DFT results

According to r2SCAN+U, FeSn2F6 (iron tin fluoride) (P2_1/c) has a magnetic moment per atom of 0.00 Bohr magnetons per atom.
At the DFT-HSE06 level, a substitutional Ta impurity at the Mo site (TaMo) in MoP2 (molybdenum diphosphide) (Cmc2_1) (substituted fraction x = 1/12) shows an average DOS within approximately ±0.4 eV of the Fermi level of 0.129 states/eV per atom.
At the DFT-r2SCAN level, the Ta-W compound Ta4W3 (R-3m) shows a Ta 5d partial density of states at the Fermi level per eV per Ta atom of 0.81 and a W 5d partial density of states at the Fermi level per eV per W atom of 0.56.
At the DFT-r2SCAN level, the (101) facet of RbZn4(BO3)3 (P2/c) (terminated by 2 O over Zn and B, from the bulk band edges) shows a surface electron affinity (EA) of 3.26 eV.
Experiment gives Sr(NO3)2 (Pa-3) a shear modulus of 11.5 GPa (293 K, Hill average of single-crystal elastic constants), a Young's modulus of 30.9 GPa (293 K, Hill average of single-crystal elastic constants), a Poisson's ratio of 0.347 (293 K, Hill average of single-crystal elastic constants), a C11 of 42.55 GPa (293 K, ultrasonic) and a C12 of 29.21 GPa (293 K, ultrasonic). At the r2SCAN+rVV10 level, Sr(NO3)2 (strontium nitrate) (Pa-3) shows a G (polycrystalline average) of 15.4 GPa, an aggregate Young's modulus of 41.1 GPa, a ν_iso of 0.334, an elastic stiffness c11 of 53.2 GPa, an elastic stiffness c12 of 35.1 GPa and an elastic stiffness c13 of 35.1 GPa.
At the r2SCAN+rVV10 level, Ba2Sr3Sb4 (barium strontium antimonide) (P2_1/c) shows an energy separation between the two highest valence bands of 0.00 eV.
At the r2SCAN+rVV10 level, K2LiGdH6 (Fm-3m) shows a largest atomic magnetic moment of 6.83 μB, a magnetisation μ_0M of 0.00 T and a ferromagnetic stabilization energy relative to the lowest competing magnetic order of -1 meV per magnetic atom.
At the DFT-HSE06 level, Gd2Si2O7 (C2/m) shows a computed band gap E_g of 6.29 eV.
At the DFT-r2SCAN level, the dilute limit of Nb doping in TaSiAs (P4/nmm) (remark: it replaces Ta) shows a ΔH_sol at saturation of 0.00 eV and a solute relaxation volume of 0.2 Å³ per solute atom.
At the r2SCAN+U level, buetschliite-type K2Mn(SeO3)2 (T/K = 300) shows a median phonon mean free path for heat conduction of 3.3 nm, a median v_g (heat carriers) of 2.4 km s⁻¹ and a thermal-conductivity-weighted median phonon lifetime of 1.3 ps.
At the r2SCAN+SOC level, rocksaline MgMoN2 shows a computed width of the largest electronic gap close to E_F of 0.844 eV and a computed energy gap between occupied and unoccupied states of 0.844 eV.
At the DFT-r2SCAN level, the Y-Cu-Al compound Y4CuAl (C2/c) shows a Θ_CW of 97 K.